Computed values

[a Pourbaix diagram (r²SCAN, with tabulated energies of ions and oxides)] tetragonal TiPbO₃ in P4mm, no. 99: maximum fraction of atoms other than O and H dissolved or released as gas at pH 5 to 9 and 0.6 to 1 V = 50 %, product-to-parent volume ratio for oxygen-bearing solids formed at the maximum decomposition driving force over pH 5 to 9 and 0.6 to 1 V = 0.5, highest energy above the Pourbaix hull in the window pH 5 to 9, 0.6 V to 1 V = 0.04 eV/atom, log₁₀ S_max (solubility S in mol kg⁻¹, pH 5 to 9, E = 0.6 to 1 V) = -0.80